Calculated properties

According to r2SCAN meta-GGA, Nb2Ta2Hf [R-3m, rhombohedral] has a dip position in the reflection spectrum of 520 nm and a R at the reflectance dip of 42 %. At the HSE06 hybrid DFT level, ScAlN2 [Cm] (on the lattice of GaAlN2) shows a calculated minimum direct energy gap of 4.846 eV. At the r2SCAN meta-GGA level, chalcostibite copper antimony disulfide shows a unit-cell edge length a of 6.083 Å, a unit-cell edge length b of 3.792 Å, a c lattice constant of 14.56 Å, a crystallographic density Dx of 4.933 g/cc, an average distance from each atom to its closest neighbor of 2.328 Å and a minimum first-shell coordination distance d_min of Cu of 2.283 Å. Experimentally, it has a = 6.018, b = 3.796, c = 14.495 Å (diffraction, on the paper's own axes) and a density of 4.98 g/cm³ (orthorhombic). At the HSE06 hybrid DFT level, Be3HgSe4 [P-43m, cubic] shows a heat of formation of -0.7 eV per atom. According to r2SCAN meta-GGA, Ga2Ir2Ca [P4/nmm, tetragonal] has a shear modulus of elasticity of 35 GPa and a Young's modulus of 97 GPa. At the r2SCAN+rVV10 level, a tetragonal YSi2(101)/rhombohedral Bi2Te3(0001) stack shows a d_min (film–substrate) of 2.95 Å. According to r2SCAN shifted to the HSE06 gap+SOC, PbNa2Br4 [Cmmm, orthorhombic] has a threshold energy for direct absorption of 1 per micrometer of 3.66 eV, a calculated excess of the optical onset over the energy gap of 0.15 eV, a threshold energy for direct absorption of 10 per micrometer of 3.80 eV, a direct optical absorption coefficient α at λ = 589 nm of 0.00 per μm and an ideal solar cell efficiency η (thickness L = 0.5 μm, direct absorption) of 0.6 %. According to MACE-MPA-0 (machine-learned potential), Ti2V2GeSi [P4mm] has a heat of formation of -0.6 eV per atom. At the vdW-DF-C09 level, MoZrTi2Se3S5 [Cm, monoclinic] shows a DOS near EF (about ±0.4 eV) of 0.513 states/eV per atom, a spin polarisation of the electronic states near the Fermi level of 12.18 % and a largest single-site spin moment (m_max) of 0.779 μB. According to r2SCAN meta-GGA, RhRuCaAs2 [I-4m2, tetragonal] has a lightness (L*) of 75, a color coordinate a* of -2, a CIELAB b* (+ yellow, − blue) of 4 and a chroma in the CIE L*a*b* colour space of 4. At the HSE06 hybrid DFT level, ordered Ga0.75Al0.25P0.5Sb0.5 [P3m1, trigonal] shows a volume of 24 Å³ per atom. At the r2SCAN meta-GGA level, FeBi2Te4 [Pnma, orthorhombic] shows a maximum local moment m_max of 3.37 μB, a saturation magnetization of 0.00 T and an energy of the lowest non-ferromagnetic order relative to the ferromagnetic state of -48 meV per magnetic atom. According to r2SCAN meta-GGA, a random alloy of CaAu0.5Cu0.5In2 [Cmcm] has a mean Ca–Au NN distance of 3.19 Å, a mean Ca–Cu NN distance of 3.19 Å, a mean Au–In NN distance of 2.85 Å and a mean Cu–In NN distance of 2.76 Å. At the r2SCAN meta-GGA level, Pt2IrTi [P4/mmm, tetragonal] (remark: metallic, and in good metals electrons carry most of the heat) shows an electronic contribution to the thermal conductivity at 300 K (Wiedemann–Franz law) of 37 W/m·K, a bulk/shear modulus ratio of 1.88, a longitudinal speed of sound of 5.20 km/s, a transverse sound velocity of 2.90 km/s, a Debye velocity of 3.23 km/s, a ΘD of 392 K and a κL,min of 1.0 W/m·K. At the r2SCAN meta-GGA level, Al3Cu2NiSc2Y [Amm2, orthorhombic] shows a ratio of absorption cross-section to particle volume for a small sphere suspended in water at wavelengths of 400 to 700 nm of 17 μm²/μm³ and a ratio of absorption cross-section to particle volume for a small sphere suspended in water at wavelengths of 700 to 1350 nm of 7.0 μm²/μm³. According to r2SCAN+rVV10, a fcc Pt(111)/orthorhombic Cu2GeTe3(101) stack has an ideal work of separation of 2.24 J m-2, a d_min (film–substrate) of 2.33 Å and a work function difference (Pt minus Cu2GeTe3) of 1.27 eV. According to r2SCAN meta-GGA, TmBe13 [Fm-3c] (remark: metallic, and in good metals electrons carry most of the heat) has a bulk/shear modulus ratio of 0.87, a longitudinal speed of sound of 8.95 km/s, a transverse sound velocity of 6.03 km/s, a Debye velocity of 6.58 km/s, a ΘD of 933 K and a κL,min of 2.6 W/m·K. At the r2SCAN meta-GGA level, Sc5PS4 [Immm, orthorhombic] shows a mean Bader basin volume V_Bader of Sc of 10.7 Å^3, a mean Bader basin volume V_Bader of P of 26.5 Å^3 and a mean Bader basin volume V_Bader of S of 24.8 Å^3. At the PET-OMat-S (machine-learned potential) level, FeRu2Co [P4/mmm, tetragonal] shows a volume of 12 Å³ per atom. According to r2SCAN+rVV10, Sc2MnRb2Se6 [C2/m, monoclinic] has a m*_DOS (electrons) of 2.9 m0, an effective density of states in the conduction band at 300 K of 1.2e+20 cm^-3, a CB1–CB2 separation within the CBM spin channel of 0.06 eV, a separation between Ec↑ and Ec↓ of 0.78 eV, a hole effective mass mh* of 0.57 m0 and a mh* (DOS) of 0.82 m0. At the r2SCAN meta-GGA level, Ga2Sr3Si3 [Cmcm, orthorhombic] shows an average interband ε₂ between 800 and 2500 nm of 20. According to r2SCAN+U, Cr3Fe5Bi8O24 [P1, triclinic] has a crystallographic density Dx of 8.50 g/cc and an energy above the convex hull of competing phases of 22 meV atom⁻¹. At the r2SCAN+rVV10 shifted to the HSE06 gap level, ordered KI0.25Cl0.75 [Cmmm, orthorhombic] shows a refractive index for 589 nm light polarised parallel to the a-axis of 1.63, a refractive index n along [010] at λ = 589 nm of 1.62 and a n (E ∥ c, λ = 589 nm) of 1.63. At the r2SCAN meta-GGA level, IrMn5 [C2/m, monoclinic] shows a net magnetic moment μ of 0.0 μB/atom.